Simulation summary

Q: What does r²SCAN with HSE06 band edges give for Ca vacancy in Ca3Ga2N4 (space group C2/c) (site 4e at 0 0.1 0.25, in the growth that favours it most)?
A: The ΔE_f(q = +2) with the Fermi energy at the VBM is 3.99 eV, the ΔE_f(q = -1) with the Fermi energy at the VBM is 4.29 eV and the ΔE_f(q = -2) with the Fermi energy at the VBM is 4.70 eV.

Task: estimate the r²SCAN+rVV10 with HSE06 band edges result for the point defect Se_Cd in ordered CdSe0.5S0.5 (space group P-4m2) (remark: further charges may be stable).
Answer: transition level ε(+2/+1) measured from the VBM 0.17 eV, transition level ε(+2/+1) measured down from the CBM 1.59 eV, transition level ε(+1/0) measured from the VBM 0.51 eV and transition level ε(+1/0) measured down from the CBM 1.25 eV

Task: estimate the r2SCAN result for CoSc3 (space group P2_12_12_1).
Answer: average volume of scandium atoms by Bader partitioning 16.0 Å3 and average volume of cobalt atoms by Bader partitioning 32.5 Å3

Q: What does r2SCAN give for TlPd4Sb2As (space group Imm2)?
A: The Drude plasma frequency is 4.78 eV, the √⟨v_F²⟩ is 6.62 ×10⁵ m/s, the λ × ρ_0 is 15.3 ×10⁻¹⁶ Ω m², the minimum plasma frequency is 4.23 eV, the plasma frequency along the direction where it is highest is 5.71 eV and the ρ_0λ along the best axis is 11.5 ×10⁻¹⁶ Ω m².

Task: estimate the MS2 result for Er (erbium metal) (space group P6_3/mmc).
Answer: isotropic shear modulus 32.0 GPa, polycrystalline Young's modulus E 78.2 GPa, Poisson's ratio (polycrystalline average) 0.220, elastic stiffness constant C11 88.2 GPa, elastic stiffness constant C12 24.5 GPa and elastic stiffness constant C13 24.7 GPa
As measured, it has a shear modulus of 29.6 GPa (hcp), a Young's modulus of 73.4 GPa (hcp), a Poisson's ratio of 0.25 (hcp), a C11 of 84.1 GPa (295 K, measured values compiled by Hearmon), a C12 of 29.4 GPa (single crystal) and a C13 of 22.22 GPa (hcp, 300 K).

Q: What does r²SCAN + SOC give for MnRe2O8 (manganese perrhenate) (space group C2/m)?
A: The MAE per unit volume is 0.13 MJ/m³ and the magneto-crystalline anisotropy energy E_MCA is 0.13 meV per magnetic atom.

Q: What does r2SCAN give for MnCr2GeN (space group I4/mcm)?
A: The Drude plasma frequency is 3.92 eV, the √⟨v_F²⟩ is 3.64 ×10⁵ m/s, the λ × ρ_0 is 12.6 ×10⁻¹⁶ Ω m², the minimum plasma frequency is 3.43 eV, the plasma frequency along the direction where it is highest is 4.74 eV and the ρ_0λ along the best axis is 9.25 ×10⁻¹⁶ Ω m².

Q: What does PBEsol give for V5CuOs4 (space group P4/mmm) (remark: without LO-TO splitting)?
A: The highest Γ-point phonon frequency is 288 cm^-1.